First-principles data

We ran DFT-r2SCAN on NaTbP2S6 (P-1) and found that its elastic stiffness C44 is 23.0 GPa, its elastic stiffness C55 is 14.9 GPa, its elastic stiffness C66 is 13.7 GPa, its elastic stiffness C14 is -3.3 GPa, its elastic stiffness C15 is 2.6 GPa and its elastic stiffness C16 is -2.2 GPa. When Sr₃Fe₃TaSi₂O₁₄ (#150) is calculated with DFT-HSE06 (remark: the magnetic order is undecided), the total magnetic moment per atom is 0.2 Bohr magnetons per atom. When Nb₃W₂Mo₄ (#164) is calculated with DFT-r2SCAN, the Nb 4d PDOS at EF (states/eV/Nb atom) is 0.35, the W 5d PDOS at EF (states/eV/W atom) is 0.33 and the Mo 4d PDOS at EF (states/eV/Mo atom) is 0.37. We ran DFT-HSE06 on a silver-on-zinc antisite defect in AgZnInSe₃ (#8) and found that its acceptor ionization energy (1-/0) is 0.10 eV and its charge-state transition level (1-/0) under the CBM is 0.85 eV. We ran DFT-r2SCAN on KGaH₂ (#62) and found that its electron effective mass for density of states calculations is 0.88 m_0, its CB effective density of states at 300 K is 2.1e+19 per cm³, its gap to the next-higher conduction band is 0.00 eV, its effective mass of holes is 0.31 m_0, its hole DOS effective mass is 2.0 m_0 and its valence band effective density of states Nv at 300 K is 7.2e+19 per cm³. When selenium-site iodine in CuAuSe₄ (#11) (Wyckoff 2e, fractional coordinates (0.65, 0.25, 0.07), defect formation energy minimized over allowed chemical potentials) is calculated with r2SCAN with HSE06 band edges (remark: further charges may be stable), the charge-state +1 formation energy (EF at the VB maximum) is 1.33 eV and the charge-state 0 formation energy (EF at the VB maximum) is 1.79 eV. When CoPO₄ (#82) is calculated with DFT-HSE06, the largest absolute integrated magnetization in any Co atomic sphere is 2.99 Bohr magnetons and the largest absolute integrated magnetization in any O atomic sphere is 0.12 Bohr magnetons. Experimentally, CoPO4 (Pnma) has an ordered moment of 3.1 μB (for Co, neutron powder diffraction). We ran r2SCAN+U+rVV10 on CsRbFeI₄ (#2) and found that its first-neighbor distance r(Fe–I) is 2.64 Å, its first-neighbor distance r(Rb–I) is 3.67 Å and its first-neighbor distance r(Cs–I) is 3.81 Å. We ran DFT-HSE06 on ordered Mo₀.₂₅W₀.₇₅N₂ (#187) and found that its elastic stiffness c33 is 1097 GPa, its elastic stiffness c44 is 247.8 GPa, its ω_max(Γ) of the simulation cell is 1165 cm⁻¹, its ΔE_mix vs. P6̄m2 MoN₂ and P6̄m2 WN₂ is -1.823 meV/atom, its VRH Poisson's ratio is 0.234 and its longitudinal sound speed in the polycrystalline material is 8.056 km s⁻¹. We ran r2SCAN+rVV10 on Ba₃SiF (#12) and found that its Bader partial charge averaged over Ba sites is 0.86 e, its Bader partial charge averaged over Si sites is -1.69 e and its Bader partial charge averaged over F sites is -0.90 e. When MnSe₂ (#166) is calculated with r2SCAN+rVV10, the per-atom electron population of the occupied Mn(3d) states is 5.3, the occupied Mn 3d band centre relative to EF is -3.68 eV, the per-atom electron population of the occupied Se(4p) states is 4.5 and the occupied Se 4p band centre relative to EF is -3.21 eV. We ran DFT-r2SCAN on NiPtGe (P4/nmm) and found that its shear modulus μ is 44.4 GPa, its elastic modulus (E) is 124 GPa, its Poisson coefficient is 0.40, its mass per unit volume is 13.3 g/cc, its bulk modulus (K) is 202 GPa and its universal elastic anisotropy (AU) is 1.1. When ZrCrW (#115) is calculated with PET-OMat-S (machine-learned potential), the formation energy from the elements is -0.1 eV per atom. We ran DFT-r2SCAN on Ca2RhPt4Ge3 (P-4m2) and found that its unscreened Drude plasma frequency ħω_p is 3.19 eV, its lowest principal unscreened plasma frequency is 2.02 eV, its lowest plasmon energy is 14.79 eV, its localised surface plasmon Q factor (−ε1/ε2) for 633 nm light is 0.42, its solar energy absorption of an opaque layer is 40 % and its daylight transmittance of a 10 nm film is 30 %. When a NaLa(CO₃)₂(001) slab (#26) is calculated with DFT-r2SCAN, the surface energy σ is 0.6 J m-2. We ran DFT-r2SCAN on Sc₂IrPdIn₄ (#38) and found that its ε2 at 3 eV excluding the intraband (Drude) term is 15 and its ε2 at 5 eV excluding the intraband (Drude) term is 7.9. We ran DFT-r2SCAN on Y₃PdSi₂ (#62) and found that its energy above hull (E_hull) is 6 meV/atom, its energy of cohesion is 5.20 eV per atom and its mass per unit volume is 5.18 g/cc. We ran DFT-r2SCAN on Zr₂PtAuAl₂ (#187) and found that its ε2 at 0.5 eV excluding the intraband (Drude) term is 35, its ε2 at 0.75 eV excluding the intraband (Drude) term is 25, its ε2 at 1 eV excluding the intraband (Drude) term is 20, its ε2 at 1.25 eV excluding the intraband (Drude) term is 19, its ε2 at 1.5 eV excluding the intraband (Drude) term is 19 and its ε2 at 2 eV excluding the intraband (Drude) term is 23. When Ta₇W (#166) is calculated with DFT-PBEsol, the DOS within ~0.2 eV of EF is 1.131 states/eV per atom. We ran r2SCAN+rVV10 on YBiO₄ (#65) and found that its mass per unit volume is 7.02 g/cc and its energy of cohesion is 5.26 eV per atom. When Fr3FeH6 (Fm-3m) is calculated with DFT-r2SCAN, the electron effective mass for density of states calculations is 0.40 m_0, the CB effective density of states at 300 K is 6.3e+18 per cm³, the energy distance to the next-lowest conduction band with the same spin orientation is 1.33 eV, the energy of the opposite-spin conduction band minimum above the CBM is 0.65 eV, the effective mass of holes is 22 m_0 and the hole DOS effective mass is 14 m_0. When holes in Ca4PdO6 (R-3c) is calculated with HSE06 with spin–orbit coupling, the thermoelectric power at 300 K and a carrier density of 1e+18 cm⁻³ is 734 μV/K, the thermoelectric power at 300 K and a carrier density of 1e+19 cm⁻³ is 537 μV/K, the thermoelectric power at 300 K and a carrier density of 1e+20 cm⁻³ is 342 μV/K and the thermoelectric power at 300 K and a carrier density of 1e+21 cm⁻³ is 163 μV/K. When an interstitial hydrogen atom in ZnSeO₃ (#62) is calculated with r2SCAN with HSE06 band edges, the charge-state transition level (0/1+) referenced to the VBM is 3.06 eV, the donor ionization energy (0/1+) is 2.12 eV, the acceptor ionization energy (1-/0) is 3.06 eV and the charge-state transition level (1-/0) under the CBM is 2.12 eV. When a silver-on-barium antisite defect in BaAgSb (#194) (at the chemical potential limit most favorable to the defect) is calculated with r2SCAN+rVV10 with HSE06 band edges, the formation energy ΔEf with the Fermi level at the center of the bandgap is 0.84 eV.